AgCd2GaS4 [Pmn21, #31], Cd-on-Ga antisite, in the growth that favours it most by r2SCAN with HSE06 band edges => formation energy for EF in the middle of the band gap 0.68 eV
NiGaSe2 [Pmm2, #25] by BLYP => DOS within ~0.4 eV of EF 0.663 states/eV per atom
Sc6Ag5Zn [Immm, #71] by r²SCAN => Vzz at the Zn nucleus 0.41 ×10²¹ V/m², (Vxx − Vyy)/Vzz at the Zn site 0.91, magnitude of e²qQ/h at the Zn site 1.20 MHz, highest-frequency Zn NQR line 0.323 MHz
SrMnAl11 [C2/m, #12] by r²SCAN => average partial charge on strontium by Bader partitioning 1.27 e, average partial charge on manganese by Bader partitioning -0.98 e, average partial charge on aluminum by Bader partitioning -0.03 e
Tl5VO5 [P21] by r2SCAN+rVV10 => compression modulus 25 GPa
Tl3La2BiS6 [C2/m] by r2SCAN shifted to the HSE06 gap+SOC => index of refraction along b at a wavelength of 589 nm 3.53, index of refraction at 589 nm along a principal axis tilted 53° from a 3.58, n (λ = 589 nm, E at 35° to c) 3.73
Mg2Ni2Al [Immm, #71] by r²SCAN => occupation n_3d per Ni atom 9.0, occupied Ni 3d band centre relative to EF -1.89 eV, occupation n_3p per Al atom 2.9, occupied Al 3p band centre relative to EF -3.37 eV
RhPd3Sn2 [Pmc21] by r²SCAN => occupation n_4d per Pd atom 9.4, occupied Pd 4d band centre relative to EF -3.24 eV, occupation n_4d per Rh atom 8.5, occupied Rh 4d band centre relative to EF -2.16 eV, occupation n_5s per Sn atom 1.3, occupied Sn 5s band centre relative to EF -8.29 eV
MoNi4 [I4/m], -1.5% uniaxial strain along [110] by SCAN+rVV10 => theoretical band gap 0.00 eV; vs observed: unstrained MoNi4 (I4/m): band gap = 0 eV (metallic, no gap)
CaMgPt2Ga2 [P-3m1, #164] by r²SCAN => Fermi-level DOS including spin-orbit effects 0.41 per eV per atom
K3Na3CuBr8 [C2/m, #12] by HSE => size of the largest magnetic moment inside any copper atomic sphere 0.63 μB
amorphous Si85H8C7 (2.114 g/cc) by r2SCAN+rVV10 (remark: a learned potential made the glass) => minimum thermal conductivity κ_min at 300 K from the Cahill model 1.0 W/mK, high-T Cahill-Watson-Pohl minimum thermal conductivity 1.2 W/mK, compressional wave velocity 7.22 km s⁻¹, transverse sound velocity vt 4.36 km s⁻¹
K4NaF6 [R-3c] by r²SCAN => occupation n_3p per K atom 6.0, occupied K 3p band centre relative to EF -9.69 eV, occupation n_2p per F atom 5.7, occupied F 2p band centre relative to EF -0.83 eV
YScSbTe [R3m] by r2SCAN+rVV10 (remark: metallic, and in good metals electrons carry most of the heat) => ratio of bulk modulus to shear modulus 1.72, longitudinal elastic wave velocity (vl) 4.52 km s⁻¹, shear-wave speed cs 2.59 km s⁻¹, Debye sound velocity vD 2.87 km s⁻¹, Debye temperature θD 284 K, minimum lattice thermal conductivity κ_min 0.59 W/mK
La2Co2Te [P63/mmc, #194] by r²SCAN => theoretical Eg^SOC 0.00 eV
spinel cadmium gallate by r²SCAN => formation energy relative to the convex hull 0.0 meV atom⁻¹, cohesive energy of the solid 4.45 eV/atom, volumetric mass density 6.57 g/cm³; vs observed: density = 6.62 g/cm³ (spinel, X-ray density)
Ag3TeS3 [P21/m, #11] by r²SCAN => wavelength at the reflectance minimum 670 nm, minimum reflectance of the dip 28 %
ScZn2 [P-62m, #189] by r²SCAN => unscreened Drude plasma frequency ħω_p 3.90 eV, lowest unscreened intraband plasma energy over electric-field directions 2.67 eV, lowest plasmon frequency 13.33 eV, plasmonic quality factor −ε1/ε2 at 633 nm 0.12, solar absorptance αs (opaque) 41 %, visible light transmittance of a 10 nm film 23 %
ordered Sr0.25Ca0.75Sn3 [P4/mmm, #123] by r²SCAN => CIELAB lightness L* 94, a* value -1, yellowness (b*) 3, CIE 1976 a,b chroma 3
RuRh5Ga6 [Immm, #71] by r²SCAN => 450 nm reflectance 45 %, 550 nm reflectance 50 %, 633 nm reflectance 47 %, 650 nm reflectance 47 %
InBi [F-43m] by r2SCAN+rVV10 => theoretical band gap 0.00 eV
C9H4Ag2N2O3 [C2/c, #15] by r2SCAN+rVV10 => mh at 2° to [001] 1.2 mₑ, hole effective mass mh* at 2° from the (100) normal 7.8 mₑ, effective hole mass parallel to b 24 mₑ
NbTe5 (010) surface [Cmcm, #63] by r2SCAN+rVV10 => workfunction 4.24 eV
beta-RbCuC2 (110) surface, 6.3 Å film by r²SCAN => surface ionization potential 4.46 eV